DFT results

RuHf2N3 (space group I4/mmm, tetragonal); PBEsol+DMFT; linear specific heat coefficient γ: 3.174 mJ/(mol K²)
Cu5Co3 (space group Fmmm, orthorhombic); PBEsol+DMFT; linear specific heat coefficient γ: 130.08 mJ/(mol K²)
Sn4Au2PdCo (space group C2/m, monoclinic), under biaxial strain of -0.8% in the (100) plane; PBEsol+DMFT; linear specific heat coefficient γ: 12.032 mJ/(mol K²)
L12 TaCo3 (space group Pm-3m), -1.5% uniaxial strain along [111]; PBEsol+DMFT; linear specific heat coefficient γ: 11.252 mJ/(mol K²)
IrCr5 (space group P4/mmm, tetragonal), P = 8 GPa; PBEsol+DMFT; linear specific heat coefficient γ: 18.444 mJ/(mol K²)
NiS2 (space group Pnnm, orthorhombic), at the lattice parameters of NiSe2; PBEsol+DMFT; linear specific heat coefficient γ: 15.081 mJ/(mol K²)
PdCo (space group Pmma, orthorhombic), P = 20 GPa; PBEsol+DMFT; linear specific heat coefficient γ: 55.50 mJ/(mol K²)
Ti2ZrC3(110) slab (space group I4/mmm, tetragonal), 4.4 Å thick; PBEsol+DMFT; linear specific heat coefficient γ: 3.210 mJ/(mol K²)
VW3S8 (space group P-6m2, hexagonal); PBEsol+DMFT; linear specific heat coefficient γ: 11.71 mJ/(mol K²)
Ir2Ni12CuAg (space group Cmmm); PBEsol+DMFT; linear specific heat coefficient γ: 143.34 mJ/(mol K²)
Ni4VTa (space group Pmmn, orthorhombic); PBEsol+DMFT; linear specific heat coefficient γ: 11.502 mJ/(mol K²)
V2AuAl (space group I4/mmm); PBEsol+DMFT; linear specific heat coefficient γ: 8.864 mJ/(mol K²)
Al2CoRu2 (space group I4/mmm, tetragonal); PBEsol+DMFT; linear specific heat coefficient γ: 55.40 mJ/(mol K²)
Co4ZrMg (space group F-43m, cubic); PBEsol+DMFT; linear specific heat coefficient γ: 29.178 mJ/(mol K²)
VGaSe2 (space group R-3m); PBEsol+DMFT; linear specific heat coefficient γ: 7.296 mJ/(mol K²)
Fe2BeSi (space group Fm-3m, cubic); PBEsol+DMFT; linear specific heat coefficient γ: 15.392 mJ/(mol K²)
Ti6O (space group P-31m, trigonal), under biaxial strain of -2.4% in the (11-20) plane; PBEsol+DMFT; linear specific heat coefficient γ: 15.505 mJ/(mol K²)
Ba4Pd2CuAuP4 (space group Imm2); PBEsol+DMFT; linear specific heat coefficient γ: 6.37 mJ/(mol K²)
VSnGe2 (space group Pmc2_1, orthorhombic); PBEsol+DMFT; linear specific heat coefficient γ: 10.160 mJ/(mol K²)
NbGe2 (space group P6_222, hexagonal); PBEsol+DMFT; linear specific heat coefficient γ: 4.041 mJ/(mol K²) [experimental value: Sommerfeld coefficient 7.35 mJ/(mol K²) (by heat capacity, on a single crystal)]
In4AgCo2Ti4 (space group P2/m, monoclinic), under biaxial strain of -2.4% in the (001) plane; PBEsol+DMFT; linear specific heat coefficient γ: 21.98 mJ/(mol K²)
Co4Cu5 (space group I4/mmm), on the lattice of Pd4Cu5; PBEsol+DMFT; linear specific heat coefficient γ: 189.54 mJ/(mol K²)
PtNiTa3 (space group Fmm2, orthorhombic); PBEsol+DMFT; linear specific heat coefficient γ: 8.745 mJ/(mol K²)
Co3Mo2Si4 (space group Imm2, orthorhombic); PBEsol+DMFT; linear specific heat coefficient γ: 22.365 mJ/(mol K²)
ordered CuS0.5Te0.5(110) slab (space group I-42d, tetragonal), 3.9 Å thick; PBEsol+DMFT; linear specific heat coefficient γ: 5.454 mJ/(mol K²)
MoTiSi3C5 (space group P3m1, trigonal), under biaxial strain of +2% in the (0001) plane; PBEsol+DMFT; linear specific heat coefficient γ: 6.61 mJ/(mol K²)
AlAg3Ni (space group Cm, monoclinic); PBEsol+DMFT; linear specific heat coefficient γ: 15.670 mJ/(mol K²)
CoPdSe3 (space group R3c); PBEsol+DMFT; linear specific heat coefficient γ: 11.225 mJ/(mol K²)
Zn3CoLa (space group Pm-3m, cubic), P = 15 GPa; PBEsol+DMFT; linear specific heat coefficient γ: 13.765 mJ/(mol K²)
WNb2 (space group I4/mmm, tetragonal); PBEsol+DMFT; linear specific heat coefficient γ: 7.890 mJ/(mol K²)
1T-TiSe2 (space group P-3m1), +1.2% uniaxial strain along [11-20]; PBEsol+DMFT; linear specific heat coefficient γ: 1.638 mJ/(mol K²)
Pd2Ti (space group I4/mmm, tetragonal), +2% axial strain in the [100] direction; PBEsol+DMFT; linear specific heat coefficient γ: 5.007 mJ/(mol K²)